crystal & symmetry & case & theory & remark & result & experimental value \\
\hline
NbTe₂(20-1)/SiC(110) (F-43m) & - & - & r²SCAN+rVV10 & this method failed a lab check: work of separation & work of separation 0.56 J/m² & - \\
U₂CoS₅ & C2/c & - & DFT-r2SCAN & - & modulus of rigidity (G) 34.8 GPa; elastic modulus 90.7 GPa; Poisson's coefficient ν 0.30; density ρ 7.31 g/cm3; B 74.5 GPa; A^U 0.99 & - \\
SrLa2F8 & Cm & - & DFT-r2SCAN & signs depend on the cell's orientation & r13 Pockels coefficient 0.81 pm/V; r11 Pockels coefficient -0.70 pm/V; r33 Pockels coefficient 0.27 pm/V; r21 Pockels coefficient -0.22 pm/V; r53 Pockels coefficient 0.20 pm/V; r42 Pockels coefficient -0.16 pm/V & - \\
Hf2Zr4In3N3 & C2/c & - & DFT-r2SCAN & - & DOS at the Fermi level (SOC included) 0.38 per eV per atom & - \\
Ti5NbC5 & C2/m & - & DFT-r2SCAN & - & distance between the nearest titanium and carbon atoms 2.04 angstrom; distance between the nearest niobium and carbon atoms 2.18 angstrom & - \\
Zn₂Pd₉Sc & P4/mmm & - & DFT-r2SCAN & - & formation energy per atom -0.50 eV per atom & - \\
Ga₂Se₂Te & I4₁md & (100) in-plane biaxial strain of +1% & DFT-HSE06 & - & electron effective mass 0.19 m0 & - \\
ZrSeS on Mo0.25W0.75Se2 & - & - & HSE06 with r²SCAN's spin-orbit shift & - & theoretical band gap Eg of Mo₀.₂₅W₀.₇₅Se₂ 1.741 eV; theoretical band gap Eg of ZrSeS 1.376 eV & - \\
Al₇NAs₆ & R3 & neutral interstitial As (Asᵢ), 42-atom simulation cell & DFT (LDA) & doubtful & total magnetic moment per cell 0.000 Bohr magnetons; largest single-site spin moment (m_max) 0.000 Bohr magnetons & - \\
SrBr₂·H₂O & Pnma & holes & r²SCAN+SOC & - & maximum PF/τ at 300 K 4.7 ×10¹⁰ W/(m K² s); maximum PF/τ at 600 K 10 ×10¹⁰ W/(m K² s); maximum PF/τ at 900 K 15 ×10¹⁰ W/(m K² s) & - \\
Mo₂Zr₂CN₃ & Imm2 & - & DFT-r2SCAN & - & lattice parameter a 3.021 angstrom; unit-cell edge length b 11.53 angstrom; cell length c 5.252 angstrom; density ρ 7.777 g/cm3; avg. NN distance rNN 2.192 angstrom; shortest bond length from C to its first coordination sphere 2.119 angstrom & - \\
Hf3TiFe4 & P4/mmm & - & DFT-r2SCAN & - & plasma frequency ωp 3.14 eV; RMS Fermi velocity 5.01 ×10⁵ m/s; ρ0 × λ 26.0 ×10⁻¹⁶ Ω m²; smallest principal plasma frequency 2.70 eV; max. plasma freq. 3.34 eV; product of resistivity and electron mean free path along the most favourable axis 22.8 ×10⁻¹⁶ Ω m² & - \\
Ga₃AuAg₄Sr₂ & P-4m2 & - & DFT-r2SCAN & - & hyperbolic bandwidth 0.00 eV; mean imaginary part of the interband dielectric function from 800 to 2500 nm 40 & - \\
HfCrAlC & P-6m2 & Pb substituting for Al (next to 6 Al and 6 Cr), 1 in 8 & DFT-r2SCAN & - & mean density of states in a window of roughly ±0.4 eV centred on EF 0.347 states/eV per atom; spin polarisation of the electronic states near the Fermi level 15.73 %; total magnetic moment per cell 15.4 Bohr magnetons; largest single-site spin moment (m_max) 2.040 Bohr magnetons & - \\
rhombohedral TaAgO₃ & R3c & - & DFT-r2SCAN & - & modulus of rigidity (G) 74.0 GPa; elastic modulus 196 GPa; Poisson's coefficient ν 0.32; density ρ 9.23 g/cm3; B 182 GPa; A^U 0.30 & TaAgO3 (perovskite type): density = 9.244 g/cm³ (X-ray cell volume) \\
MgO2 & Pa-3 & - & DFT-HSE06 & - & theoretical band gap Eg 6.56 eV & MgO2 (Pa-3): optical gap = 4.41 eV (nanostructure, UV-Vis absorption) \\